Computed values

Crystal; Symmetry; System; Theory; Remark; Result; measured
VO(PO4); P4/n; -; r2SCAN+rVV10; -; "average on-site IFC (V) 632 N/m; average on-site IFC (P) 928 N/m; average on-site IFC (O) 346 N/m"; -
FeCo3Ge; Cmcm, orthorhombic; -; vdW-DF2; doubtful: it includes the strain energy of another functional's geometry; ΔHf 0.07 eV atom⁻¹; -
breathing pyrochlore CuInCr4S8; -; -; HSE06; -; "calculated lowest direct bandgap 1.84 eV; calculated SOC-corrected band gap 1.83 eV"; -
WPd; P4/nmm, tetragonal; -; SCAN; -; ΔHf 0.15 eV atom⁻¹; -
Ba2RhC2; P-3m1; -; r2SCAN; -; ΔHf -0.28 eV atom⁻¹; -
Ti2Co3Al; R-3m; -; HSE06; -; lowest optical-branch frequency at the BZ center (negative for an imaginary mode) 29.81 1/cm; -
Ag2AlBS4; I-4, tetragonal; Ni_{Al} center, growth conditions giving the lowest defect formation energy; r2SCAN with HSE06 band edges; -; "formation energy E_f of the defect with charge +3 for a Fermi level at the top of the valence band 0.39 eV; formation energy E_f of the defect with charge +2 for a Fermi level at the top of the valence band 0.98 eV; formation energy E_f of the defect with charge +1 for a Fermi level at the top of the valence band -0.01 eV; formation energy E_f of the defect with charge 0 for a Fermi level at the top of the valence band 0.41 eV; formation energy E_f of the defect with charge -1 for a Fermi level at the top of the valence band 1.56 eV; formation energy E_f of the defect with charge -2 for a Fermi level at the top of the valence band 4.19 eV"; -
LuCd4O(BO3)3; Cm, monoclinic; -; revPBE; -; calculated band gap 1.94 eV; -
LiSbSe2; R-3m, rhombohedral; with the lattice vectors of InSbSe2; LDA (VWN); -; calculated lowest direct band-gap energy E_dir 0.804 eV; -
TaTi3C2N2; P3m1, trigonal; -; MS0; doubtful: it includes the strain energy of another functional's geometry; ΔHf -0.91 eV atom⁻¹; -
BaNiNpSe3; Cmcm, orthorhombic; -; r2SCAN+rVV10; -; electronic density of states N(EF) with SO coupling 0.44 per eV per atom; -
KBe2BO3F2; R32, rhombohedral; -; PET-OMAD-S (machine-learned potential); -; atomic volume 11.9 Å³/atom; volume 11.78 Å³/atom (diffraction)
Mg3PbO; Pm-3m; (111) surface; r2SCAN+rVV10; -; surface energy γ 0.87 J m⁻²; -
VB4O7; Cmcm, orthorhombic; -; r2SCAN+U; -; "Pugh's ratio B/G 1.67; longitudinal wave speed cL 10.4 km s⁻¹; vt 5.97 km s⁻¹; average acoustic velocity 6.63 km s⁻¹; TD 998 K; κph,min 3.2 W m-1 K-1"; -
CaRh2Zn2B; P4/mmm; -; AM05; -; DOS near EF (about ±0.2 eV) 0.362 states/eV per atom; -
Ca2Pt3O8; C2/m, monoclinic; evaluated at temperature T = 600 K; r2SCAN; -; "κ_lat (a axis) 5.2 W m-1 K-1; κL along b 10 W m-1 K-1; lattice thermal conductivity κl in the c direction 10 W m-1 K-1"; -
fergusonite YNbO4; C2/c; Bi substituting for Y, 1 in 4; vdW-DF-cx; doubtful: it includes the strain energy of another functional's geometry; substitutional energy 6.97 eV; -
(110) LaZn3In surface; I4mm, tetragonal; -; r2SCAN; on (110), N next to La and Zn, H to In and La; "activation barrier Ea for dissociative adsorption of NH3(g) calculated with the r2SCAN functional 0.35 eV; r²SCAN barrier height ΔE‡ for dissociating adsorbed NH3 1.30 eV; ETS for NH3 dissociation in r2SCAN 0.352 eV; NH3 dissociated-state energy with the fragments next to each other (r2SCAN meta-GGA) -0.84 eV"; -
CuZn(110) on MoSi2(001) (molybdenum disilicide structure); -; -; r2SCAN+rVV10; -; "work of separation W_sep 2.71 J m⁻²; adhesion energy Wad (capped at twice the metal's surface energy) 2.71 J m⁻²; contact angle θ 47 deg; interfacial separation 1.90 Å"; -
Co2InAg3Cu4; Amm2, orthorhombic; -; r2SCAN+rVV10; -; net spin moment 0.36 μB/atom; -
Ta2W2Ru; I4/mmm, tetragonal; -; PBEsol; -; bulk resistivity at room temperature 35.7 uOhm cm; -
rocksalt MnO; Fm-3m, cubic; -; r2SCAN+U; -; "Pugh's ratio B/G 2.37; longitudinal wave speed cL 6.85 km s⁻¹; vt 3.56 km s⁻¹; average acoustic velocity 3.98 km s⁻¹; TD 534 K; κph,min 1.6 W m-1 K-1"; longitudinal speed of sound 6.828 km/s (rock salt, single crystal, 303 K, Hill average from single-crystal constants, resonance), transverse speed of sound 3.59 km/s (293 K), Debye temperature 533 K (298 K, from elastic constants)
CrF2; P21/c, monoclinic; temperature: 300; Boltzmann equation in the hybrid HSE06; without scattering by spins; "direction-averaged lattice thermal conductivity κ_lat at 300 K from the HSE06 phonon BTE 5.64 W m-1 K-1; smallest principal value of the lattice thermal conductivity tensor at 300 K (HSE06) 2.06 W m-1 K-1; lattice thermal conductivity anisotropy κ_max/κ_min at 300 K (HSE06) 4.7"; -
ZrNb5C5; C2/m, monoclinic; -; r2SCAN; -; "unscreened plasma frequency 3.49 eV; vF,rms 4.22 ×10⁵ m/s; ρ·λ 18.6 ×10⁻¹⁶ Ω m²; minimum plasma frequency 2.95 eV; maximum plasma frequency 3.82 eV; ρλ product along the best axis 16.3 ×10⁻¹⁶ Ω m²"; -
Ti4IrRh3As4; P-43m, cubic; -; r2SCAN; -; atomic volume 16.9 Å³/atom; -
SrMgGa2; Pnma, orthorhombic; -; r2SCAN; -; "strontium electric field gradient (Vzz) 2.53 ×10²¹ V/m²; asymmetry parameter of the electric field gradient at Sr 0.63; Sr quadrupolar coupling magnitude 18.6 MHz; highest-frequency Sr NQR line 3.00 MHz; magnesium electric field gradient (Vzz) 1.20 ×10²¹ V/m²; asymmetry parameter of the electric field gradient at Mg 0.92"; -
Ca4HfAs4; R-3m; -; r2SCAN; -; "mass per unit volume 4.49 g cm⁻³; energy relative to competing phases 205 meV atom⁻¹; cohesion energy 4.07 eV atom⁻¹"; -
hexagonal Mg2Ni; P6222, hexagonal; -; PBEsol; -; DOS near EF (about ±0.4 eV) 0.498 states/eV per atom; -
CuCoSiS4; Imma, orthorhombic; -; r2SCAN shifted to the HSE06 gap; -; "refractive index n along [100] at λ = 589 nm 4.20; b-axis refractive index at 589 nm 4.21; nc(589 nm) 3.97"; -
Y4Pt3Cu; Pm; -; r2SCAN; -; stiffness matrix element C46 -1.2 GPa; -
Sr2CP2ClBr; Cm, monoclinic; -; PBEsol; -; hole conductivity effective mass (directional harmonic mean) 0.647 m0; -
In2Sn; C2/m; 119Sn Mössbauer spectrum; r2SCAN; -; "δ(Sn) relative to CaSnO3 or SnO2 2.53 mm/s; quadrupole splitting (QS) at the Sn site 0.46 mm/s; tin electric field gradient (Vzz) -5.37 ×10²¹ V/m²; asymmetry parameter of the electric field gradient at Sn 0.51"; -